Computed values

According to r2SCAN+rVV10, BiNaTe2 [#166] has a Bi 6s orbital occupancy per atom of 2.0, a VBM-referenced center of mass of the occupied Bi 6s partial DOS of -10.30 eV, a Bi 6p orbital occupancy per atom of 2.5, a Te 5s orbital occupancy per atom of 1.8, a VBM-referenced center of mass of the occupied Te 5s partial DOS of -10.13 eV and a Te 5p orbital occupancy per atom of 4.7.
According to r2SCAN meta-GGA, GaY2S [#63] has a bulk modulus B_0 of 84 GPa.
At the r2SCAN+rVV10 and r2SCAN level, Na4P2Se6 [Cmce] shows a strongest infrared line wavenumber of 456 cm^-1, an absolute infrared intensity of the most intense band of 390 km/mol, a ΣI_IR of 1854 km/mol and a largest ω_LO among the polar modes of 475 cm^-1.
At the r2SCAN meta-GGA level, CeBaCs2F8 [#119] shows an enthalpy of formation of -3.73 eV per atom.
According to r2SCAN with HSE06 band edges, the point defect N_O in Y2CaO4 [#63] (at (0, 0, 0), Wyckoff 4a) has a number of unpaired electrons in the +1 charge state of 2, a number of unpaired electrons in the 0 charge state of 1 and a number of unpaired electrons in the -1 charge state of 0.00.
According to r2SCAN+rVV10, BiLiBr4 [#12] has a Bi quadrupolar coupling constant C_Q (absolute value) of 279 MHz and a highest-frequency Bi NQR line of 46.4 MHz.
According to r2SCAN meta-GGA, NbYGe [#139] has a ħω_p of 3.47 eV, a r.m.s. Fermi speed of 4.01 ×10⁵ m/s, a bulk resistivity × electron mean free path of 17.9 ×10⁻¹⁶ Ω m², a lowest plasma frequency ω_p of 1.81 eV, a largest principal plasma frequency of 4.06 eV and a best-axis ρλ of 13.5 ×10⁻¹⁶ Ω m².
At the r2SCAN+rVV10 level, YCF7 [#140] shows a ρ of 4.03 g/cm3, a formation energy with respect to competing phases of 231 meV per atom and an atomization energy per atom of 4.95 eV per atom.
At the r2SCAN+rVV10 level, a monoclinic zirconium trisulfide (001)/rhombohedral RbTbS2(10-14) stack shows an interface separation energy of 0.312 J/m^2, a d_min (film–substrate) of 3.33 Å and an interface dipole potential of 0.265 eV.
At the r2SCAN+SOC level, NbTaHf2Si2 [#28] (superlattice with a 2 + 2 repeat) shows a DOS within ~0.4 eV of E_F of 0.503 states/eV per atom.
According to r2SCAN + SOC, tetragonal WSi2 [I4/mmm] (remark: The undoped crystal's own electrons and holes change the coefficient by 10 μV/K or more up to 10²⁰ per cm³ at 300 K, up to 10²¹ at 600 K and up to 10²¹ at 900 K, and the second set's often at heavier doping and lower temperature too. Those values, of which some even have their sign reversed, hang on the overlap, and on giving electrons and holes the same relaxation time. HSE06 gives these bands no gap) has an intrinsic σ/τ along the a axis at 300 K of 130 ×10¹⁸ per Ω m s, an intrinsic σ/τ along the a axis at 600 K of 130 ×10¹⁸ per Ω m s, an intrinsic σ/τ along the a axis at 900 K of 130 ×10¹⁸ per Ω m s, a conductivity-to-relaxation-time ratio (undoped, c direction, 300 K) of 160 ×10¹⁸ per Ω m s, a conductivity-to-relaxation-time ratio (undoped, c direction, 600 K) of 160 ×10¹⁸ per Ω m s and a conductivity-to-relaxation-time ratio (undoped, c direction, 900 K) of 170 ×10¹⁸ per Ω m s.
At the HSE06 hybrid DFT level, C11H14N2O [C2/c] shows a calculated E_g (direct) of 5.13 eV and a calculated band gap in the presence of spin-orbit coupling of 5.12 eV.
At the r2SCAN meta-GGA level, Ca2SrBaSb2O [#107] shows a NLO coefficient d_powder of 13.4 pm/V, a maximum SHG coefficient d for parallel pump and harmonic polarizations of 15.8 pm/V and a nonlinear optical Miller delta δ_M of 0.045 pm/V.
At the r2SCAN with HSE06 band edges level, the a-Al2O3–Pb3Mo interface (remark: a learned potential made the glass; doubtful) shows a Schottky barrier height for holes of 4.307 eV.
According to r2SCAN + SOC, p-type conduction in YRbS2 [#166] has a (S²σ/τ)_max at T = 300 K of 9.1 ×10¹⁰ W/(m K² s), a (S²σ/τ)_max at T = 600 K of 22 ×10¹⁰ W/(m K² s) and a (S²σ/τ)_max at T = 900 K of 43 ×10¹⁰ W/(m K² s).
At the r2SCAN+rVV10 level, a rhombohedral La4Ti3O12(10-14)/tetragonal CuBSe2(101) stack shows an interface separation energy of 1.10 J/m^2, a d_min (film–substrate) of 1.37 Å and an interface dipole potential of -1.84 eV.
At the r2SCAN + SOC level, YCr4Fe8 [I4/mmm] shows a m_L(Cr) with spins along the c direction of -0.010 Bohr magnetons, an orbital moment μ_L of Y for spins parallel to the a axis of -0.003 Bohr magnetons and an orbital moment μ_L of Cr for spins parallel to the a axis of -0.007 Bohr magnetons.
At the DFT (PBEsol) level, AlGaPSb [Pm] shows an enthalpy of formation of -0.23 eV per atom.
According to r2SCAN with HSE06 band edges, the point defect Va_Ca in orthorhombic Ca2Si (4c site at fractional coordinates (0.02, 0.25, 0.18), growth optimized for forming this defect) has an E_form (E_F at midgap) of 1.60 eV.
According to r2SCAN+rVV10, ScSr3As3 [#62] has a bulk modulus B_0 of 43 GPa.
According to r2SCAN+U+rVV10, C12H20CoN2O12 [#2] has a C 2p orbital occupancy per atom of 2.6, a VBM-referenced center of mass of the occupied C 2p partial DOS of -5.50 eV, an O 2p orbital occupancy per atom of 4.9 and a VBM-referenced center of mass of the occupied O 2p partial DOS of -3.92 eV.
According to DFT (PBEsol), Zn6Te5Se [I222] has an enthalpy of formation of -0.31 eV per atom.
According to DFT-LDA, Ba3Ho2P4S16 [Pbcn] has a cell volume per atom of 23.0 Å³/atom. Measurements on it find a volume of 24.58 Å³/atom (293 K, diffraction).
According to r2SCAN+rVV10, Cs6K3GaSb4 [P63/mmc] has an average phonon frequency of the Cs atoms of 50 cm^-1, an average phonon frequency of the K atoms of 104 cm^-1, an average phonon frequency of the Ga atoms of 138 cm^-1 and an average phonon frequency of the Sb atoms of 78 cm^-1.